Simulation summary

When CuInZrS₃ (P2₁/m, No. 11) is calculated with r2SCAN, the ω_max is 345 1/cm, the maximum ω_LO(Γ) is 345 1/cm, the average phonon frequency is 172 1/cm, the equivalent Debye temperature for the first phonon frequency moment is 330 K, the largest phonon DOS gap is 0 1/cm and the zero-point energy (ZPE) is 32.0 meV atom⁻¹. We ran r2SCAN on Mg₆SnO₈ (Fm3̄m, No. 225) and found that its ω_max is 694 1/cm, its maximum ω_LO(Γ) is 694 1/cm, its average phonon frequency is 381 1/cm, its equivalent Debye temperature for the first phonon frequency moment is 731 K, its largest phonon DOS gap is 30 1/cm and its zero-point energy (ZPE) is 70.8 meV atom⁻¹. We ran r2SCAN on Al₄SnO₇ (Pmn2₁, No. 31) and found that its ω_max is 1013 1/cm, its maximum ω_LO(Γ) is 1013 1/cm, its average phonon frequency is 454 1/cm, its equivalent Debye temperature for the first phonon frequency moment is 870 K, its largest phonon DOS gap is 97 1/cm and its zero-point energy (ZPE) is 84.3 meV atom⁻¹. When SrGa2S4 (Cccm) is calculated with r2SCAN, the ω_max is 406 1/cm, the average phonon frequency is 208 1/cm, the equivalent Debye temperature for the first phonon frequency moment is 400 K, the largest phonon DOS gap is 53 1/cm, the zero-point energy (ZPE) is 38.7 meV atom⁻¹ and the heat capacity per unit mass at constant volume and 298 K is 0.444 kJ/(kg K). We ran r²SCAN+U on CuMn2(PO4)3 (P-1) and found that its ω_max is 1242 1/cm, its maximum ω_LO(Γ) is 1242 1/cm, its average phonon frequency is 490 1/cm, its equivalent Debye temperature for the first phonon frequency moment is 940 K, its largest phonon DOS gap is 143 1/cm and its zero-point energy (ZPE) is 91.1 meV atom⁻¹. When ZrNCl (R-3m) is calculated with r²SCAN+rVV10, the ω_max is 738 1/cm, the maximum ω_LO(Γ) is 700 1/cm, the average phonon frequency is 322 1/cm, the equivalent Debye temperature for the first phonon frequency moment is 619 K, the largest phonon DOS gap is 112 1/cm and the zero-point energy (ZPE) is 60.0 meV atom⁻¹. When BP (R3̄m, No. 166) is calculated with r2SCAN, the ω_max is 848 1/cm, the average phonon frequency is 541 1/cm, the equivalent Debye temperature for the first phonon frequency moment is 1038 K, the largest phonon DOS gap is 0 1/cm, the zero-point energy (ZPE) is 100.6 meV atom⁻¹ and the heat capacity per unit mass at constant volume and 298 K is 0.703 kJ/(kg K). When BP (F-43m) is measured, the Debye temperature is 985 K. When CaBiSe₂F (P4/nmm, No. 129) is calculated with r²SCAN+rVV10, the ω_max is 405 1/cm, the maximum ω_LO(Γ) is 405 1/cm, the average phonon frequency is 148 1/cm, the equivalent Debye temperature for the first phonon frequency moment is 284 K, the largest phonon DOS gap is 0 1/cm and the zero-point energy (ZPE) is 27.5 meV atom⁻¹. When MgGa₂GeN₄ (I4̄2m, No. 121) is calculated with r2SCAN, the ω_max is 787 1/cm, the maximum ω_LO(Γ) is 787 1/cm, the average phonon frequency is 434 1/cm, the equivalent Debye temperature for the first phonon frequency moment is 833 K, the largest phonon DOS gap is 129 1/cm and the zero-point energy (ZPE) is 80.8 meV atom⁻¹. We ran r2SCAN on ZrTi₃N (Pm3̄m, No. 221) and found that its ω_max is 523 1/cm, its average phonon frequency is 254 1/cm, its equivalent Debye temperature for the first phonon frequency moment is 487 K, its largest phonon DOS gap is 193 1/cm, its zero-point energy (ZPE) is 47.2 meV atom⁻¹ and its heat capacity per unit mass at constant volume and 298 K is 0.434 kJ/(kg K). We ran r2SCAN on Ag₃PS₄ (Pmn2₁, No. 31) and found that its ω_max is 539 1/cm and its maximum ω_LO(Γ) is 539 1/cm. When KOH (P2₁/c, No. 14) is calculated with r2SCAN, the ω_max is 3596 1/cm, the maximum ω_LO(Γ) is 3596 1/cm, the average phonon frequency is 692 1/cm, the equivalent Debye temperature for the first phonon frequency moment is 1328 K, the largest phonon DOS gap is 2494 1/cm and the zero-point energy (ZPE) is 128.7 meV atom⁻¹. When Sr₂LaSbO₆ (P2₁/c, No. 14) is calculated with r2SCAN, the ω_max is 699 1/cm, the average phonon frequency is 293 1/cm, the equivalent Debye temperature for the first phonon frequency moment is 562 K, the largest phonon DOS gap is 65 1/cm, the zero-point energy (ZPE) is 54.5 meV atom⁻¹ and the heat capacity per unit mass at constant volume and 298 K is 0.386 kJ/(kg K). When ZnFe(CO3)2 (P-1) is calculated with r²SCAN+U, the ω_max is 1565 1/cm, the maximum ω_LO(Γ) is 1565 1/cm, the average phonon frequency is 559 1/cm, the equivalent Debye temperature for the first phonon frequency moment is 1073 K, the largest phonon DOS gap is 296 1/cm and the zero-point energy (ZPE) is 104.0 meV atom⁻¹. We ran r2SCAN on Zr₃Te (I4̄, No. 82) and found that its ω_max is 224 1/cm, its average phonon frequency is 144 1/cm, its equivalent Debye temperature for the first phonon frequency moment is 277 K, its largest phonon DOS gap is 6 1/cm, its zero-point energy (ZPE) is 26.8 meV atom⁻¹ and its heat capacity per unit mass at constant volume and 298 K is 0.238 kJ/(kg K). We ran r²SCAN+U on BaMn₂O₃ (Immm, No. 71) and found that its ω_max is 570 1/cm, its maximum ω_LO(Γ) is 570 1/cm, its average phonon frequency is 251 1/cm, its equivalent Debye temperature for the first phonon frequency moment is 481 K, its largest phonon DOS gap is 13 1/cm and its zero-point energy (ZPE) is 46.6 meV atom⁻¹. We ran r²SCAN+U on NiGa₂GeO₆ (C2/c, No. 15) and found that its ω_max is 826 1/cm, its maximum ω_LO(Γ) is 826 1/cm, its average phonon frequency is 402 1/cm, its equivalent Debye temperature for the first phonon frequency moment is 771 K, its largest phonon DOS gap is 32 1/cm and its zero-point energy (ZPE) is 74.7 meV atom⁻¹. When K2Mg(CO3)2 (R-3m) is calculated with r2SCAN, the ω_max is 1570 1/cm, the maximum ω_LO(Γ) is 1570 1/cm, the average phonon frequency is 508 1/cm, the equivalent Debye temperature for the first phonon frequency moment is 975 K, the largest phonon DOS gap is 280 1/cm and the zero-point energy (ZPE) is 94.5 meV atom⁻¹. When Ba2Bi2O5 (P21/c) is calculated with r2SCAN, the ω_max is 625 1/cm, the maximum ω_LO(Γ) is 625 1/cm, the average phonon frequency is 225 1/cm, the equivalent Debye temperature for the first phonon frequency moment is 432 K, the largest phonon DOS gap is 23 1/cm and the zero-point energy (ZPE) is 41.9 meV atom⁻¹. When NiAs-type CrSb (P63/mmc) is calculated with r2SCAN, the ω_max is 248 1/cm, the average phonon frequency is 162 1/cm, the equivalent Debye temperature for the first phonon frequency moment is 311 K, the largest phonon DOS gap is 28 1/cm, the zero-point energy (ZPE) is 30.2 meV atom⁻¹ and the heat capacity per unit mass at constant volume and 298 K is 0.271 kJ/(kg K). As measured, it has a Debye temperature of 318 K (single crystal, calorimetric, T^3 term of low-temperature specific heat). When LiMgAl₃H₁₂ (P2₁/c, No. 14) is calculated with r2SCAN, the ω_max is 2024 1/cm, the maximum ω_LO(Γ) is 2024 1/cm, the average phonon frequency is 805 1/cm, the equivalent Debye temperature for the first phonon frequency moment is 1545 K, the largest phonon DOS gap is 799 1/cm and the zero-point energy (ZPE) is 149.8 meV atom⁻¹. When Na₂HPO₃·5H₂O (Pmn2₁, No. 31) is calculated with r²SCAN+rVV10, the ω_max is 3608 1/cm, the maximum ω_LO(Γ) is 3604 1/cm, the average phonon frequency is 1030 1/cm, the equivalent Debye temperature for the first phonon frequency moment is 1976 K, the largest phonon DOS gap is 974 1/cm and the zero-point energy (ZPE) is 191.6 meV atom⁻¹. When ordered Sr₀.₇₅Ca₀.₂₅S (P4/mmm, No. 123) is calculated with r²SCAN+rVV10, the ω_max is 322 1/cm, the maximum ω_LO(Γ) is 322 1/cm, the average phonon frequency is 171 1/cm, the equivalent Debye temperature for the first phonon frequency moment is 328 K, the largest phonon DOS gap is 0 1/cm and the zero-point energy (ZPE) is 31.8 meV atom⁻¹. We ran r2SCAN on Ti₃AlC₂ MAX phase and found that its ω_max is 709 1/cm, its average phonon frequency is 388 1/cm, its equivalent Debye temperature for the first phonon frequency moment is 744 K, its largest phonon DOS gap is 134 1/cm, its zero-point energy (ZPE) is 72.1 meV atom⁻¹ and its heat capacity per unit mass at constant volume and 298 K is 0.570 kJ/(kg K). In the lab, Ti3AlC2 (P63/mmc) shows a Debye temperature of 765 K (312 MAX phase, calorimetric). We ran r2SCAN on DyPtSb (F4̄3m, No. 216) and found that its ω_max is 175 1/cm, its maximum ω_LO(Γ) is 154 1/cm, its average phonon frequency is 117 1/cm, its equivalent Debye temperature for the first phonon frequency moment is 224 K, its largest phonon DOS gap is 0 1/cm and its zero-point energy (ZPE) is 21.7 meV atom⁻¹. When BaAg₂ZrS₄ (I222, No. 23) is calculated with r²SCAN+rVV10, the ω_max is 389 1/cm, the maximum ω_LO(Γ) is 389 1/cm, the average phonon frequency is 163 1/cm, the equivalent Debye temperature for the first phonon frequency moment is 312 K, the largest phonon DOS gap is 63 1/cm and the zero-point energy (ZPE) is 30.2 meV atom⁻¹. We ran r²SCAN+rVV10 on In7GaP8 (F-43m) and found that its ω_max is 357 1/cm, its maximum ω_LO(Γ) is 350 1/cm, its average phonon frequency is 212 1/cm, its equivalent Debye temperature for the first phonon frequency moment is 407 K, its largest phonon DOS gap is 107 1/cm and its zero-point energy (ZPE) is 39.4 meV atom⁻¹. When La₂GeI₂ (P3̄m1, No. 164) is calculated with r²SCAN+rVV10, the ω_max is 194 1/cm, the maximum ω_LO(Γ) is 194 1/cm, the average phonon frequency is 99 1/cm, the equivalent Debye temperature for the first phonon frequency moment is 189 K, the largest phonon DOS gap is 0 1/cm and the zero-point energy (ZPE) is 18.4 meV atom⁻¹. When CaZr(AsO₄)₂ (I4̄m2, No. 119) is calculated with r2SCAN, the ω_max is 960 1/cm, the maximum ω_LO(Γ) is 955 1/cm, the average phonon frequency is 405 1/cm, the equivalent Debye temperature for the first phonon frequency moment is 778 K, the largest phonon DOS gap is 213 1/cm and the zero-point energy (ZPE) is 75.4 meV atom⁻¹. We ran r2SCAN on B2 PdCu (Pm3̄m, No. 221) and found that its ω_max is 236 1/cm, its average phonon frequency is 154 1/cm, its equivalent Debye temperature for the first phonon frequency moment is 294 K, its largest phonon DOS gap is 0 1/cm, its zero-point energy (ZPE) is 28.5 meV atom⁻¹ and its heat capacity per unit mass at constant volume and 298 K is 0.279 kJ/(kg K). We ran r2SCAN on Na2Te2O7 (Imma) and found that its ω_max is 850 1/cm, its average phonon frequency is 362 1/cm, its equivalent Debye temperature for the first phonon frequency moment is 695 K, its largest phonon DOS gap is 89 1/cm, its zero-point energy (ZPE) is 67.4 meV atom⁻¹ and its heat capacity per unit mass at constant volume and 298 K is 0.505 kJ/(kg K). When Cs₂NiP₂S₆ (P2₁/c, No. 14) is calculated with r²SCAN+rVV10, the ω_max is 648 1/cm, the maximum ω_LO(Γ) is 644 1/cm, the average phonon frequency is 227 1/cm, the equivalent Debye temperature for the first phonon frequency moment is 435 K, the largest phonon DOS gap is 115 1/cm and the zero-point energy (ZPE) is 42.1 meV atom⁻¹.